Values from experiment

Mn2O3 (cubic, Ia-3, 80 atoms per cell, X-ray diffraction) | measured | unit-cell volume 828.2 Å³, or 10.35 Å³ per atom
SrPd5 (Cu5Ca type, P6/mmm, 6 atoms per cell, X-ray diffraction) | measured | unit-cell volume 112 Å³, or 18.66 Å³ per atom
YbAlB4 (Pbam, Z = 4, 298 K, diffraction) | measured | unit-cell volume 238.2 Å³, or 9.93 Å³ per atom
Cs2LiYBr6 (elpasolite (cubic K2NaAlF6 type), Fm-3m, Z = 4, powder X-ray diffraction) | measured | unit-cell volume 1348 Å³, or 33.70 Å³ per atom
PuCl3 (hexagonal, P63/m, 8 atoms per cell) | measured | unit-cell volume 200.9 Å³, or 25.11 Å³ per atom
TiB2 (P6/mmm, 3 atoms per cell) | measured | unit-cell volume 25.68 Å³, or 8.56 Å³ per atom
ZrNi3 (P63/mmc, Z = 2, X-ray diffraction) | measured | unit-cell volume 105 Å³, or 13.13 Å³ per atom
Sm (rhombohedral, R-3m, hexagonal axes, 9 atoms per cell) | measured | unit-cell volume 296.1 Å³, or 32.90 Å³ per atom
InPO4 (Cmcm, Z = 4, diffraction) | measured | unit-cell volume 282 Å³, or 11.75 Å³ per atom
Ho2Ni2In (orthorhombic Mn2AlB2-type, Cmmm, Z = 2, 20.2 K, powder neutron diffraction) | measured | unit-cell volume 204.3 Å³, or 20.43 Å³ per atom
Cu2C3N4H5SCl (C2/c, 128 atoms per cell, 296 K, diffraction) | measured | unit-cell volume 1592 Å³, or 12.43 Å³ per atom
Rb3Cr2Br9 (P63/mmc, 28 atoms per cell, single crystal, 296 K, single-crystal X-ray diffraction) | measured | unit-cell volume 870.9 Å³, or 31.10 Å³ per atom
YAl3(BO3)4 (huntite type, R32, hexagonal axes, 60 atoms per cell, single crystal, X-ray diffraction) | measured | unit-cell volume 541.9 Å³, or 9.03 Å³ per atom
BiI3 (R-3, hexagonal axes, 24 atoms per cell, diffraction) | measured | unit-cell volume 1014 Å³, or 42.23 Å³ per atom
C7N2Cl2F3 (P-1, 28 atoms per cell, 100 K, diffraction) | measured | unit-cell volume 380.6 Å³, or 13.59 Å³ per atom
Zr4Ir2N (Fd-3m, Z = 16, powder, X-ray diffraction) | measured | unit-cell volume 1884 Å³, or 16.82 Å³ per atom
GeFe2O4 (brunogeierite, Fd-3m, Z = 8) | measured | unit-cell volume 594.6 Å³, or 10.62 Å³ per atom
Ba3Si4Ta6O26 (P-62m, 39 atoms per cell, single crystal, single-crystal X-ray diffraction) | measured | unit-cell volume 545.2 Å³, or 13.98 Å³ per atom
ZnO (wurtzite, P63mc, Z = 2, powder, biosynthesised at pH 12, crystallite size about 15 nm, X-ray diffraction) | measured | unit-cell volume 47.62 Å³, or 11.91 Å³ per atom
MgS (NaCl type, Fm-3m, 8 atoms per cell, 298 K) | measured | unit-cell volume 140.8 Å³, or 17.59 Å³ per atom
SrBiIO2 (Cmcm, Z = 4, diffraction) | measured | unit-cell volume 455.9 Å³, or 22.80 Å³ per atom
CaSi2B2O8 (Pnma, Z = 4, diffraction) | measured | unit-cell volume 543.8 Å³, or 10.46 Å³ per atom
Ba3Fe2TeO9 (alloy, P63/mmc, Z = 2, 300 K, neutron powder diffraction) | measured | unit-cell volume 408.8 Å³, or 13.63 Å³ per atom
Tm2Si2O7 (C2/m, 22 atoms per cell, 293 K, diffraction) | measured | unit-cell volume 279.1 Å³, or 12.69 Å³ per atom
YbCd4B3O10 (Cm, Z = 2, 293 K, diffraction) | measured | unit-cell volume 424.9 Å³, or 11.80 Å³ per atom
ScGa3 (cubic AuCu3-type, Pm-3m, Z = 1, powder X-ray diffraction) | measured | unit-cell volume 68.51 Å³, or 17.13 Å³ per atom
Ba2CaMoO6 (Fm-3m, 40 atoms per cell, diffraction) | measured | unit-cell volume 588.5 Å³, or 14.71 Å³ per atom
Rb3B12H12I (R-3m, hexagonal axes, Z = 3, diffraction) | measured | unit-cell volume 1083 Å³, or 12.90 Å³ per atom
Bi2Ti2O7 (Fd-3m, 88 atoms per cell, 295 K, time-of-flight neutron powder diffraction) | measured | unit-cell volume 1118 Å³, or 12.71 Å³ per atom
Na3CaMg3AlF14 (R-3m, hexagonal axes, Z = 3, diffraction) | measured | unit-cell volume 781.4 Å³, or 11.84 Å³ per atom
VO2 (rutile, P42/mnm, Z = 2, 360 K) | measured | unit-cell volume 59.11 Å³, or 9.85 Å³ per atom
Ba9Rh8O24 (R-3c, hexagonal axes, 246 atoms per cell, diffraction) | measured | unit-cell volume 3656 Å³, or 14.86 Å³ per atom